Simulation summary

r2SCAN + SOC run on ordered Hf0.25Zr0.75S2 in R-3m, holes (remark: The undoped crystal's own electrons and holes change the coefficient by 10 μV/K or more up to 10¹⁸ per cm³ at 900 K, and the second set's often at heavier doping and lower temperature too. Those values hang on the gap, and on giving electrons and holes the same relaxation time. r2SCAN usually makes a gap too narrow. HSE06 gives these bands a gap of 1.60 eV) finished: Seebeck coefficient at 900 K (doping 1e+18 per cm³) = 601 μV/K, Seebeck coefficient at 900 K (doping 1e+19 per cm³) = 527 μV/K, Seebeck coefficient at 900 K (doping 1e+20 per cm³) = 332 μV/K, Seebeck coefficient at 900 K (doping 1e+21 per cm³) = 147 μV/K
r2SCAN+rVV10 run on NpHgRb2Cl6 in R-3 finished: electron effective mass = 15.00 electron masses
a learned potential, on a structure that the potential relaxed and DFT didn't run on Ce4BaN6 in P2/m finished: volume by a learned potential, on a structure that it relaxed and DFT didn't = 18.60 Å³ per atom, formation energy by a learned potential, on a structure that it relaxed and DFT didn't = -1.298 eV per atom, energy above rivals by a learned potential, on a structure that it relaxed and DFT didn't = 80 meV per atom
r²SCAN run on RhPtBa2O6 in C2/m finished: site moments (Pt) = 0.09 μB
r2SCAN+rVV10 run on SbNH3F6 in C2/c, 121Sb nuclear gamma resonance (NGR) spectrum finished: mean isomer shift against InSb = 10.11 mm/s
HSE06 run on C18H38N4O7 in C2 finished: computed least direct gap = 6.49 eV, computed band gap with spin-orbit coupling = 6.35 eV
r2SCAN+rVV10 run on C17H20N2O in P1 finished: distance to the next valence band = 0.92 eV
PBEsol run on Mg3Pt3Al2 in Immm finished: volume = 15.5 Å³ per atom
r2SCAN + SOC run on Cd2Sn2SbAs3 in C2, holes (remark: The undoped crystal's own electrons and holes change the coefficient by 10 μV/K or more up to 10¹⁹ per cm³ at 300 K, up to 10¹⁹ at 600 K and up to 10²⁰ at 900 K, and the second set's often at heavier doping and lower temperature too. Those values, of which some even have their sign reversed, hang on the gap, and on giving electrons and holes the same relaxation time. r2SCAN usually makes a gap too narrow. HSE06 gives these bands a gap of 0.11 eV) finished: Seebeck coefficient at 300 K (doping 1e+18 per cm³) = -1 μV/K, Seebeck coefficient at 300 K (doping 1e+19 per cm³) = 188 μV/K, Seebeck coefficient at 300 K (doping 1e+20 per cm³) = 93 μV/K, Seebeck coefficient at 300 K (doping 1e+21 per cm³) = 35 μV/K
rev-vdW-DF2 run on IrGa in P63/mmc (remark: doubtful: it includes the strain energy of another functional's geometry) finished: formation energy = -0.16 eV per atom; vs experimental value: IrGa (Pm-3m): formation enthalpy -86.6 kJ/mol (by direct synthesis calorimetry)
r2SCAN+U run on UTl2RbI6 in R3 finished: sizes of spin moments (with spin-orbit coupling, U) = 2.76 μB, net spin moment (with spin-orbit coupling) = 2.90 μB per formula unit
r2SCAN+U run on V3Mn3Ag2O12 in C2/c finished: other spins edge below the valence band top = 0.67 eV, other spins edge above the conduction band bottom = 1.52 eV
r2SCAN+rVV10 run on nickel arsenide (10-11) (P63/mmc)/calcium stannate (010) (Pnma) finished: shortest distance across = 1.89 Å, interface dipole = 0.224 eV
AM05 run on ZrTe in P-6m2 finished: lowest optical phonon at the zone centre (negative if imaginary) = 208.1 cm⁻¹
AM05 run on MnAlIn in Imma (remark: not the ground state) finished: computed band gap = 0.00 eV
PBEsol run on Pt2V in Cmcm finished: lowest optical phonon at the zone centre (negative if imaginary) = 69.87 cm⁻¹
rev-vdW-DF2 run on cinnabar-type HgO finished: elastic constant C44 = 12.94 GPa, Poisson's ratio (Hill average) = 0.328
r2SCAN+rVV10 shifted to the HSE06 gap run on BiSF in P3m1 finished: refractive index at long wavelengths = 2.74, electronic permittivity = 7.51, refractive index at 589 nm = 3.06, birefringence at long wavelengths = 0.129, birefringence at 589 nm = 0.064, onset of direct absorption at 1 per μm = 2.19 eV
r2SCAN+rVV10 run on C3H14N2O11S2U in P2/c finished: computed least direct gap with spin-orbit coupling = 2.32 eV
r2SCAN+rVV10 run on Ni2YCa in R3m finished: electrons per atom (filled shells, Y 4d) = 2.1, band centre from the Fermi level (filled shells, Y 4d) = -2.05 eV, electrons per atom (filled shells, Ni 3d) = 8.9, band centre from the Fermi level (filled shells, Ni 3d) = -2.25 eV
r²SCAN run on hauerite (MnS2), for T = 600 K finished: lattice thermal conductivity = 2.3 W/(m K), isotopically pure lattice thermal conductivity = 2.3 W/(m K), lattice thermal conductivity in 100 nm grains = 1.9 W/(m K), lattice thermal diffusivity = 1.1 mm²/s, isochoric heat capacity = 2.18 MJ/(m³ K), heat capacity weighted anharmonic linewidth percent of frequency = 5.6
PBEsol run on LuSF in P4/nmm finished: lowest optical phonon at the zone centre (negative if imaginary) = 81.71 cm⁻¹
HSE06 run on As2Te3O11 in P-1, (01-1) surface, ending in Te3O8 over 3 O, from the bulk band edges finished: surface electron affinity = 2.73 eV
r2SCAN+DMFT at 600 K with a fixed double counting, paramagnetic run on AlMn2MoTi2C4 in P-6m2, double counting: fixed, bands: r2scan, kelvin: 600 finished: paramagnet's gap by DMFT = 0.0 eV, paramagnet's largest lasting local moment along one axis by DMFT = 1.14 μB, largest instantaneous local moment along one axis by DMFT = 2.18 μB
HSE06 run on CoMo2 in I4/mcm finished: elastic constant C33 = 462.6 GPa, elastic constant C44 = 141.7 GPa, Poisson's ratio (Hill average) = 0.317, longitudinal speed of sound in a polycrystal = 6.696 km/s, transverse speed of sound in a polycrystal = 3.470 km/s, elastic Debye temperature = 484.3 K
HSE06 run on calcite-type NiCO3(10-10) surface, terminated by O over NiCO, from the bulk band edges finished: surface electron affinity = 2.78 eV
r²SCAN run on AlRu2P in P4/mmm finished: absorption of a small sphere in water (400 to 700 nm) = 8.2 μm²/μm³, absorption of a small sphere in water (700 to 1350 nm) = 9.4 μm²/μm³
PBEsol run on Cr7Ge in Pm-3, (001) plane strained biaxially by +1% finished: lowest optical phonon at the zone centre (negative if imaginary) = 156.2 cm⁻¹
N12 run on InPO4 in C2221 (remark: doubtful: it relaxed to a cell whose proportions differ from the given one's by over 8%) finished: formation energy = -2.03 eV per atom
r2SCAN with HSE06 band edges run on TiSrO3 in R-3c, Ti self-interstitial (remark: further charges may be stable; By its imaginary polar vibration the perfect crystal would distort at 0 K, and these numbers are for the undistorted form) finished: transition level above valence band (+4/+3) = 2.67 eV
r2SCAN+rVV10 run on Ba8Sb4H2O in I4/mmm finished: field gradient Vzz (O) = 5.95 ×10²¹ V/m², field gradient's asymmetry (O) = 0.00, quadrupole coupling size (O) = 3.68 MHz, highest NQR line (O) = 1.10 MHz, field gradient Vzz (H) = -0.05 ×10²¹ V/m², field gradient's asymmetry (H) = 0.00
r2SCAN+rVV10 run on I41/amd HfSiO4(101) on P4/nbm BaAl2Te4(100) finished: work of separation = 0.66 J/m², shortest distance across = 2.62 Å, interface dipole = -1.49 eV